Task: estimate the PBEsol+DMFT at 600 K, paramagnetic result for hexagonal barium cobaltate (double counting: following, kelvin: 600).
Answer: E_g (DMFT, paramagnetic) 0.0 eV, DMFT mass renormalization 2.9, γ per formula unit (DMFT) 46.1 mJ/(mol K²), largest long-time local moment (z component, paramagnetic DMFT) 0.9 μB and maximum DMFT instantaneous local moment √⟨m_z²⟩ 1.57 μB

Q: What does PBEsol+DMFT at 600 K, paramagnetic give for O3-NaCrO2 [R-3m] (double counting: following, kelvin: 600)?
A: The E_g (DMFT, paramagnetic) is 3.0 eV, the largest long-time local moment (z component, paramagnetic DMFT) is 2.9 μB and the maximum DMFT instantaneous local moment √⟨m_z²⟩ is 3.06 μB.

Task: estimate the PBEsol+DMFT at 600 K, paramagnetic result for tetragonal CsPdF4 [P4/mbm] (double counting: following, kelvin: 600).
Answer: E_g (DMFT, paramagnetic) 0.3 eV, long-lived local magnetic moment (DMFT) 0.8 μB and maximum DMFT instantaneous local moment √⟨m_z²⟩ 1.18 μB

Q: What does PBEsol+DMFT at 600 K, paramagnetic give for orthorhombic Y2FeMoO7 [Imma] (double counting: following, kelvin: 600)?
A: The E_g (DMFT, paramagnetic) is 0.0 eV, the largest long-time local moment (z component, paramagnetic DMFT) is 4.6 μB and the maximum DMFT instantaneous local moment √⟨m_z²⟩ is 4.61 μB.

Task: estimate the PBEsol+DMFT at 600 K, paramagnetic result for orthorhombic Be2CoO3 [Cmc21] (double counting: following, kelvin: 600).
Answer: E_g (DMFT, paramagnetic) 5.1 eV, largest long-time local moment (z component, paramagnetic DMFT) 2.9 μB and maximum DMFT instantaneous local moment √⟨m_z²⟩ 2.89 μB

Task: estimate the PBEsol+DMFT at 600 K, paramagnetic result for monoclinic molybdenum(IV) chloride (MoCl4) [P2/c] (double counting: following, kelvin: 600).
Answer: E_g (DMFT, paramagnetic) 0.0 eV, DMFT mass renormalization 3.8, γ per formula unit (DMFT) 47.7 mJ/(mol K²), largest long-time local moment (z component, paramagnetic DMFT) 1.9 μB and maximum DMFT instantaneous local moment √⟨m_z²⟩ 2.29 μB

Task: estimate the PBEsol+DMFT at 600 K, paramagnetic result for trigonal Tl2MnO4 [P-3m1] (double counting: following, kelvin: 600).
Answer: E_g (DMFT, paramagnetic) 0.6 eV, largest long-time local moment (z component, paramagnetic DMFT) 1.8 μB and maximum DMFT instantaneous local moment √⟨m_z²⟩ 2.31 μB

Q: What does PBEsol+DMFT at 600 K, paramagnetic give for trigonal MnTiI4 [P-3m1] (double counting: following, kelvin: 600)?
A: The E_g (DMFT, paramagnetic) is 1.0 eV, the largest long-time local moment (z component, paramagnetic DMFT) is 4.9 μB and the maximum DMFT instantaneous local moment √⟨m_z²⟩ is 4.88 μB.

Task: estimate the PBEsol+DMFT at 600 K, paramagnetic result for monoclinic manganese(III) orthophosphate (MnPO4) [C2/c] (double counting: following, kelvin: 600).
Answer: E_g (DMFT, paramagnetic) 2.5 eV, largest long-time local moment (z component, paramagnetic DMFT) 3.9 μB and maximum DMFT instantaneous local moment √⟨m_z²⟩ 3.99 μB

Q: What does PBEsol+DMFT at 600 K, paramagnetic give for La2NiTcO6 [P21/c] (double counting: following, kelvin: 600)?
A: The E_g (DMFT, paramagnetic) is 2.0 eV, the largest long-time local moment (z component, paramagnetic DMFT) is 2.6 μB and the maximum DMFT instantaneous local moment √⟨m_z²⟩ is 2.87 μB.

Q: What does PBEsol+DMFT at 600 K, paramagnetic give for trigonal CsMnTiBr6 [P3m1] (double counting: following, kelvin: 600)?
A: The E_g (DMFT, paramagnetic) is 0.6 eV, the largest long-time local moment (z component, paramagnetic DMFT) is 4.8 μB and the maximum DMFT instantaneous local moment √⟨m_z²⟩ is 4.84 μB.

Task: estimate the PBEsol+DMFT at 600 K, paramagnetic result for monoclinic manganese(II) metavanadate (double counting: following, kelvin: 600).
Answer: E_g (DMFT, paramagnetic) 1.8 eV, largest long-time local moment (z component, paramagnetic DMFT) 4.8 μB and maximum DMFT instantaneous local moment √⟨m_z²⟩ 4.78 μB
In the lab, MnV2O6 (C2/m) shows a band gap of 1.31 eV (powder, diffuse reflectance).

Q: What does PBEsol+DMFT at 600 K, paramagnetic give for tetragonal Sr2CrO4 [I4/mmm] (double counting: following, kelvin: 600)?
A: The E_g (DMFT, paramagnetic) is 0.0 eV, the DMFT mass renormalization is 4.7, the γ per formula unit (DMFT) is 148.2 mJ/(mol K²), the largest long-time local moment (z component, paramagnetic DMFT) is 1.9 μB and the maximum DMFT instantaneous local moment √⟨m_z²⟩ is 2.32 μB.

Task: estimate the PBEsol+DMFT at 600 K, paramagnetic result for α-sodium ferrite [R-3m] (double counting: following, kelvin: 600).
Answer: E_g (DMFT, paramagnetic) 4.2 eV, largest long-time local moment (z component, paramagnetic DMFT) 4.7 μB and maximum DMFT instantaneous local moment √⟨m_z²⟩ 4.75 μB

Task: estimate the PBEsol+DMFT at 600 K, paramagnetic result for Cr2SiO4 [Fddd] (double counting: following, kelvin: 600).
Answer: E_g (DMFT, paramagnetic) 2.3 eV, largest long-time local moment (z component, paramagnetic DMFT) 3.9 μB and maximum DMFT instantaneous local moment √⟨m_z²⟩ 3.93 μB

Q: What does PBEsol+DMFT at 600 K, paramagnetic give for MgAlCrO4 spinel [Imma] (double counting: following, kelvin: 600)?
A: The E_g (DMFT, paramagnetic) is 2.9 eV, the largest long-time local moment (z component, paramagnetic DMFT) is 2.9 μB and the maximum DMFT instantaneous local moment √⟨m_z²⟩ is 3.07 μB.

Task: estimate the PBEsol+DMFT at 600 K, paramagnetic result for MnTi2O4 [P41] (double counting: following, kelvin: 600).
Answer: E_g (DMFT, paramagnetic) 0.0 eV and largest long-time local moment (z component, paramagnetic DMFT) 4.8 μB

Q: What does PBEsol+DMFT at 600 K, paramagnetic give for tetragonal CsCoTaTe4 [I-4] (double counting: following, kelvin: 600)?
A: The E_g (DMFT, paramagnetic) is 1.3 eV, the largest long-time local moment (z component, paramagnetic DMFT) is 2.8 μB and the maximum DMFT instantaneous local moment √⟨m_z²⟩ is 2.87 μB.

Q: What does PBEsol+DMFT at 600 K, paramagnetic give for tetragonal Mg2CoF6 [P42/mnm] (double counting: following, kelvin: 600)?
A: The E_g (DMFT, paramagnetic) is 7.2 eV, the largest long-time local moment (z component, paramagnetic DMFT) is 2.9 μB and the maximum DMFT instantaneous local moment √⟨m_z²⟩ is 2.95 μB.

Task: estimate the PBEsol+DMFT at 600 K, paramagnetic result for trigonal LiMnRuBr6 [P312] (double counting: following, kelvin: 600).
Answer: E_g (DMFT, paramagnetic) 0.5 eV and largest long-time local moment (z component, paramagnetic DMFT) 4.8 μB